First-principles data

| crystal | space group | case | measured | method | remark | calculated VBM–CBM gap [eV] |
|---|---|---|---|---|---|---|
| Sr2ThS3 | C2/m | - | - | PBEsol | - | 0.00 |
| Zr3Nb2Si4 | P4_12_12 | - | - | r2SCAN | - | 0.00 |
| YSc2GaN4 | C2/m | - | - | PBE0 | - | 2.30 |
| Rb2PbF6 (rubidium hexafluoroplumbate) | P6_3mc | - | - | HSE06 | - | 5.62 |
| BiAlTeO6 | P-31c | - | - | DD-RSH-CAM with spin-orbit coupling | - | 4.31 |
| Ca2MgN | R-3m | - | - | r2SCAN+rVV10 | - | 0.00 |
| wolframite nickel tungstate(001) slab | - | thickness t = 4.9 Å | NiWO4 (P2/c): optical gap 3.0 eV (from a Tauc plot that assumes an indirect gap, at room temperature, by optical absorption, on a platelet of compacted powder) | HSEsol | not the ground state | 3.62 |
| zinc-blende HgSe | F-43m | - | band gap 0.0 eV (zero-gap material) | PBE0 | - | 0.00 |
| InAlNSb | P3m1 | - | - | r2SCAN | - | 0.00 |
| La2GeI2 | P-3m1 | - | - | HSE06 | - | 0.68 |
| Al2GaP2As | I-4m2 | - | - | r2SCAN | - | 1.85 |
| CsGa2AsS2 | P-4m2 | - | - | r2SCAN | - | 1.40 |
| 2H-AgInO2 | P63/mmc | - | AgInO2 (3-layer polytype, R-3m): band gap 2.05 eV (powder, diffuse reflectance) | GW (G0W0@PBE) | - | 1.50 |
| Ca4CI4 | I4/mmm | at 4.5 GPa | - | r2SCAN | - | 0.26 |
| In2GaP3 | I-4m2 | on the lattice of In2AlP3 | - | HSE06@PBE | - | 1.57 |
| ScBr3 (scandium bromide) | P6_3/mmc | - | ScBr3 (R-3): optical gap 3.5 eV (p to d band edge, approximate, optical absorption) | HSE06+D3 | - | 3.13 |